Calculated properties

DFT (r2SCAN) run on Sc5MgNi6 (space group Immm) finished: nearest-neighbour bond length d(Sc–Ni) = 2.66 Å, nearest-neighbour bond length d(Mg–Ni) = 2.76 Å
DFT (r2SCAN) run on Er2Ru3Ge5 (space group Ibam), (110) surface, ending in half a plane of Er over Ge finished: WF = 3.82 eV
r2SCAN+rVV10 run on nickel ditelluride–ML gallium(II) sulfide interface finished: unrelaxed W_sep = 0.235 J m-2, vertical distance between the monolayer and the surface = 3.56 Å, contact work function = 4.65 eV, VL shift on addition of the two-dimensional layer = -0.128 eV
DFT (PBEsol) run on GaAlB2N4 (space group Amm2), -1.5% biaxial strain in the (001) plane finished: lowest optical phonon frequency at Γ (imaginary shown as negative) = 192.6 cm-1
r2SCAN with HSE06 band edges run on rhombohedral KPt2S3 (space group R-3m, #166), sulfur-site chlorine, in the growth that favours it most finished: E_f(q = +1, E_F = E_VBM) = 1.22 eV, E_f(q = 0, E_F = E_VBM) = 2.37 eV, E_f(q = -1, E_F = E_VBM) = 4.17 eV
r2SCAN with HSE06 band edges run on Ca9CdO10 (space group C2/m), O vacancy, site 8j at 0.25 0.1 0.25 (remark: further charges may be stable) finished: (2+/1+) CTL above the VBM = 2.25 eV, (2+/1+) CTL below the CBM = 2.84 eV, (1+/0) CTL above the VBM = 2.93 eV, (1+/0) CTL below the CBM = 2.16 eV
hybrid DFT (HSE06) run on Y3InN (space group Pm-3m), +0.75% biaxial strain in the (001) plane finished: lowest optical phonon frequency at Γ (imaginary shown as negative) = 111.7 cm-1
r2SCAN+rVV10 with HSE06 band edges run on Fm-3m tantalum carbide (100)/Fm-3m barium oxide (100) (remark: this method failed a lab check: a barrier's change between two metals on one substrate) finished: Schottky barrier Φ_n = 0.516 eV, Schottky barrier Φ_p = 2.71 eV
r2SCAN+U run on trigonal RbMnNpO6 (space group P312, #149) finished: Curie point = 1.9 K, magnetic transition temperature (MFA) = 3.1 K, Curie-Weiss temperature θ_CW = 3.1 K, energy width of the spin-wave spectrum = 0.81 meV, spin stiffness D = 1.4 meV Å², exchange stiffness = 0.01 pJ/m
DFT (r2SCAN) run on tetragonal LaCoP2 (space group P4/nmm, #129) finished: principal component of the electric field gradient at the lanthanum site = -10.4 ×10²¹ V/m², EFG asymmetry (La) = 0.00, absolute value of the nuclear quadrupole coupling constant of lanthanum = 51.8 MHz, highest NQR transition frequency for La = 11.1 MHz, principal component of the electric field gradient at the cobalt site = -1.47 ×10²¹ V/m², EFG asymmetry (Co) = 0.01
r2SCAN+rVV10 run on monoclinic tellurium dioxide (TeO2) (space group C2/c, #15), at 600 K finished: κ-weighted median phonon group velocity for transport along the least conductive direction = 1.2 km s⁻¹, median τ of heat-carrying phonons along the direction of lowest κ = 4.9 ps
DFT (r2SCAN) run on orthorhombic perovskite GdRuO3 finished: avg. Bader vol. (Gd) = 13.5 Å³, avg. Bader vol. (Ru) = 11.7 Å³, avg. Bader vol. (O) = 11.1 Å³
DFT (r2SCAN) run on Ni2Ir2Pt (space group I4/mmm) finished: energy width of the hyperbolic regime = 0.00 eV, chroma C* = 4, CIE L* = 89, CIELAB red–green component = 1, CIELAB yellow-blue coordinate b* = 4, minimum plasma energy over polarizations = 4.22 eV
DFT (r2SCAN) run on rhombohedral KHf2(AsO4)3 (space group R-3c, #167) finished: computed direct gap E_g^dir = 5.06 eV, computed E_g (with SOC) = 5.07 eV
DFT (r2SCAN) run on monoclinic ordered Hf0.5Ti0.5O2 (space group P2/c, #13) finished: K = 179 GPa [lab value: Hf0.5Ti0.5O2 (columbite-type (alpha-PbO2), disordered cations, Pbcn): bulk modulus 147 GPa (ceramic, 300 K, high-pressure x-ray diffraction)]
r2SCAN with HSE06 band edges run on alpha-quartz-type GaAsO4 (space group P3121), interstitial H, in the growth that favours it most (remark: further charges may be stable) finished: defect formation enthalpy with the Fermi energy at midgap = 0.45 eV